Q: What does MACE-MPA-0 (machine-learned potential) give for YAgO3 in R-3c (remark: without LO-TO splitting)?
A: The top zone-centre optical mode is 528 1/cm.

Task: estimate the DFT (r2SCAN) result for rhombohedral magnesium orthotellurate in No. 146 (remark: without LO-TO splitting).
Answer: top zone-centre optical mode 719 1/cm

Task: estimate the DFT-PBEsol result for orthorhombic Rb2PtSe2 in No. 71 ((100) biaxial strain, ε = +3.6%) (remark: without LO-TO splitting).
Answer: top zone-centre optical mode 218 1/cm

Q: What does PET-OMAD-S (machine-learned potential) give for triclinic NaInAs in No. 2 (remark: without LO-TO splitting)?
A: The top zone-centre optical mode is 192 1/cm.

Task: estimate the EAM (force field) result for Pt2Ag5 in C2/m (remark: without LO-TO splitting).
Answer: top zone-centre optical mode 185 1/cm

Task: estimate the SevenNet-l3i5 (machine-learned potential) result for CuNiGe4 in R-3m (remark: without LO-TO splitting).
Answer: top zone-centre optical mode 208 1/cm

Q: What does PET-OMat-S (machine-learned potential) give for anti-CdI2-type Ti2O in P-3m1 (+3% shear strain between [11-20] and [1-100]) (remark: without LO-TO splitting)?
A: The top zone-centre optical mode is 504 1/cm.

Q: What does PET-OMat-S (machine-learned potential) give for tetragonal Cu5AgSi in No. 123 (remark: without LO-TO splitting)?
A: The top zone-centre optical mode is 352 1/cm.

Task: estimate the BEEF-vdW result for Rb2ZrF6 in P-3m1 (remark: without LO-TO splitting).
Answer: top zone-centre optical mode 545 1/cm

Task: estimate the HISS result for tetragonal Nb2Ru in No. 140 (keeping the Nb2Fe lattice) (remark: without LO-TO splitting).
Answer: top zone-centre optical mode 317 1/cm

Q: What does DFT (r2SCAN) give for trigonal ZnSbAsO6 in No. 163 (remark: without LO-TO splitting)?
A: The top zone-centre optical mode is 732 1/cm.

Task: estimate the PET-OMat-S (machine-learned potential) result for monoclinic InGa2Al2As5 in No. 8 (remark: without LO-TO splitting).
Answer: top zone-centre optical mode 344 1/cm

Task: estimate the PET-OMat-S (machine-learned potential) result for Ru7Mo3 in P-6m2 (remark: without LO-TO splitting).
Answer: top zone-centre optical mode 222 1/cm

Q: What does DFT (r2SCAN) give for Ba3CaSb2O9 in C2/c (remark: without LO-TO splitting)?
A: The top zone-centre optical mode is 765 1/cm.

Q: What does PET-OMat-S (machine-learned potential) give for cubic Co2ZnSn in No. 225 ((110) biaxial strain, ε = +0.8%) (remark: without LO-TO splitting)?
A: The top zone-centre optical mode is 218 1/cm.

Q: What does DFT-PBEsol give for hexagonal Ru2Cu in No. 187 (keeping the Ru2Rh lattice) (remark: without LO-TO splitting)?
A: The top zone-centre optical mode is 273 1/cm.

Task: estimate the DFT (r2SCAN) result for tetragonal SrCuO2 (remark: without LO-TO splitting).
Answer: top zone-centre optical mode 515 1/cm
Experiment gives SrCuO2 (Cmcm) a highest zone-centre phonon of 580 cm⁻¹ (single crystal, polarized far-infrared reflectivity fit).

Task: estimate the DFT (r2SCAN) result for orthorhombic copper germanium telluride in No. 44 (remark: without LO-TO splitting).
Answer: top zone-centre optical mode 220 1/cm

Q: What does DFT (r2SCAN) give for trigonal BaSrGa4O8 in No. 162 (remark: has imaginary modes; without LO-TO splitting)?
A: The top zone-centre optical mode is 854 1/cm.

Q: What does DFT-PBEsol give for tetragonal BaSr3Cl4F4 in No. 107 (remark: without LO-TO splitting)?
A: The top zone-centre optical mode is 265 1/cm.

Task: estimate the r²SCAN+rVV10 result for CdAlAsSe in R3m (remark: without LO-TO splitting).
Answer: top zone-centre optical mode 347 1/cm

Task: estimate the DFT (r2SCAN) result for orthorhombic ordered CdS0.25Se0.75 in No. 31 (at 4.5 gigapascals) (remark: without LO-TO splitting).
Answer: top zone-centre optical mode 297 1/cm

Task: estimate the DFT-PBEsol result for hexagonal sodium yttrium oxide in No. 194 (remark: without LO-TO splitting).
Answer: top zone-centre optical mode 519 1/cm

Task: estimate the DFT (r2SCAN) result for triclinic Cu2GaAlOSe3 in No. 1 (remark: without LO-TO splitting).
Answer: top zone-centre optical mode 669 1/cm